Calculated properties

We ran DFT-r2SCAN on a neutral Cl interstitial in Tl2MnGeCl6 (R-3) (30-atom cell) (remark: not the ground state) and found that its maximum atomic displacement in the host lattice is 1.211 angstrom.

When Ba$_{7}$F$_{8}$In$_{2}$Se$_{6}$ (C2/m, #12) is calculated with DFT-r2SCAN, the average net Bader charge per Ba atom is 1.62 e, the average net Bader charge per In atom is 1.08 e, the average net Bader charge per Se atom is -1.11 e and the average net Bader charge per F atom is -0.85 e.

We ran DFT-r2SCAN on K2IrCl4F2 (C2/m) and found that its volume per atom is 23.3 Å³/atom.

We ran DFT-r2SCAN on Ag$_{4}$ScY (C2/m, #12) and found that its elastic tensor component C$_{46}$ is -13.0 GPa.

We ran r2SCAN+U on O$_{6}$Si$_{2}$SrV (C2/c, #15) and found that its electron effective mass m$_{e}$* at 19° to [10−1] is 0.42 m_0, its electron effective mass along [010] is 0.46 m_0 and its electron effective mass m$_{e}$* at 16° to [101] is 0.47 m_0.

When BaMg$_{3}$O$_{4}$ (Pm-3m, #221) is calculated with DFT-r2SCAN, the volume per atom is 13.6 Å³/atom.

We ran DFT-r2SCAN on Cu$_{2}$PdZr (Cmcm, #63) and found that its zirconium electric field gradient (V$_{zz}$) is 3.08 ×10²¹ V/m², its EFG asymmetry parameter η at the Zr site is 0.15, its absolute value of the nuclear quadrupole coupling constant of zirconium is 13.1 MHz, its highest Zr NQR frequency is 3.92 MHz, its palladium electric field gradient (V$_{zz}$) is 20.7 ×10²¹ V/m² and its EFG asymmetry parameter η at the Pd site is 0.06.

When BiLa$_{6}$Ru$_{3}$ (P2$_{1}$/m, #11) is calculated with DFT-r2SCAN, the bismuth electric field gradient (V$_{zz}$) is 14.9 ×10²¹ V/m², the EFG asymmetry parameter η at the Bi site is 0.67, the absolute value of the nuclear quadrupole coupling constant of bismuth is 152 MHz and the highest Bi NQR frequency is 24.4 MHz.

When Mo4Se3 (R-3m) (on the lattice of Bi4Se3) is calculated with rVV10, the lowest q = 0 optical phonon frequency ν$_{opt}$ (minus sign if imaginary) is -53.49 1/cm.

We ran DFT-PBEsol on Mg2SeTe (R3m) (remark: without LO-TO splitting) and found that its highest phonon wavenumber at q = 0 (without LO–TO splitting) is 296 1/cm.

When a random alloy of Al0.867Sc0.133N (P63mc) is calculated with DFT-HSE06, the bandgap calculated with spin–orbit coupling (SOC) is 5.32 eV.

We ran DFT-HSE06 on O incorporated on the P sublattice next to Zn incorporated on the Ga sublattice (OP–ZnGa) in GaP and found that its metastable (0/-1) charge transition level above the VBM is 2.02 eV, its metastable (0/-1) charge transition level below the CBM is 0.21 eV, its metastable (-1/-2) charge transition level above the VBM is 1.91 eV and its metastable (-1/-2) charge transition level below the CBM is 0.32 eV.

We ran DFT-r2SCAN on Ca2RhZrO6 (P21/c) and found that its rms displacement of Ca along the a axis at 298 K is 0.083 angstrom, its b-axis RMS displacement of Ca at 298 K is 0.079 angstrom, its root-mean-square displacement of calcium along the c axis at 298 K is 0.088 angstrom, its rms displacement of Rh along the a axis at 298 K is 0.050 angstrom, its b-axis RMS displacement of Rh at 298 K is 0.049 angstrom and its root-mean-square displacement of rhodium along the c axis at 298 K is 0.050 angstrom.

We ran r2SCAN+U+rVV10 shifted to the HSE06 gap on Cs2WI2Cl4 (I4/mmm) and found that its long-wavelength index of refraction is 1.99, its high-frequency dielectric constant is 3.95, its index of refraction n for 589 nm light is 2.09, its Δn(λ → ∞) is 0.100, its double refraction for 589 nm light is 0.128 and its direct-transition absorption onset at α = 1 × 10⁴ cm⁻¹ is 3.31 eV.

We ran DFT-HSE06 on AuCl$_{2}$HRb$_{4}$ (P2/m, #10) (on the lattice of Cs4AuHCl2) and found that its lowest q = 0 optical phonon frequency ν$_{opt}$ (minus sign if imaginary) is -49.19 1/cm.

When a S monovacancy (VS) in B$_{4}$CaS$_{7}$ (Pmn2$_{1}$, #31) (site 4b at 0.12 0.33 0.47) is calculated with r2SCAN with HSE06 band edges (remark: further charges may be stable), the unpaired electron number in the q = +2 state is 0.00, the unpaired electron number in the q = 0 state is 0.00, the unpaired electron number in the q = -1 state is 1 and the unpaired electron number in the q = -2 state is 0.00.

When Ni$_{6}$Sc$_{12}$Te (Im-3, #204) is calculated with DFT-r2SCAN, the CIELAB lightness is 77, the CIE a* is -2, the CIELAB b* is 4 and the chroma (C*$_{ab}$) is 5.

When C$_{11}$H$_{17}$NO$_{9}$Zn (P1, #1) is calculated with r2SCAN+rVV10, the bulk modulus B$_{0}$ is 21 GPa.

We ran DFT-HSE06 on CdCu$_{2}$SeSnTe$_{3}$ (Cm, #8) (-3% uniaxial strain along [010]) and found that its E(ε) − E(0) is 5.004 meV atom⁻¹ and its σ (uniaxial, tension positive) is -1.844 GPa.

When L12 Al$_{3}$Sc is calculated with optB88-vdW, the E$_{f}$ is -0.49 eV per atom. When it is measured, the formation enthalpy is -0.451 eV/atom (L12 ordered cubic, 300 K).

We ran DFT-r2SCAN on a (110)-oriented Ag$_{2}$O$_{7}$P$_{2}$Pd surface (C2/c, #15) (terminated by O (out of 3 O) over O, AgP, O, 2 O (out of 3 O) and P, from the bulk band edges) and found that its E$_{vac}$ − E$_{CBM}$ is 5.72 eV.

We ran r2SCAN+SOC on negative charge carriers (e⁻) in CuLaSTe (P2$_{1}$/c, #14) (remark: The undoped crystal's own electrons and holes change the coefficient by 10 μV/K or more up to 10¹⁸ per cm³ at 600 K and up to 10¹⁹ at 900 K, and the second set's often at heavier doping and lower temperature too. Those values hang on the gap, and on giving electrons and holes the same relaxation time. r2SCAN usually makes a gap too narrow. HSE06 gives these bands a gap of 0.87 eV) and found that its thermoelectric power (TEP) at 600 K with doping of 1e+18 per cubic centimetre is -488 uV/K, its thermoelectric power (TEP) at 600 K with doping of 1e+19 per cubic centimetre is -330 uV/K, its thermoelectric power (TEP) at 600 K with doping of 1e+20 per cubic centimetre is -153 uV/K and its thermoelectric power (TEP) at 600 K with doping of 1e+21 per cubic centimetre is -42 uV/K.

We ran r2SCAN+U on Rb2KCrF6 (I4/m, #87) and found that its electron effective mass in the ab plane is 18 m_0 and its electron m* (∥ c) is 4.0 m_0.

When HfMnGe (P4/nmm) is calculated with DFT-r2SCAN, the distance between the nearest manganese and germanium atoms is 2.60 angstrom and the distance between the nearest hafnium and germanium atoms is 2.76 angstrom.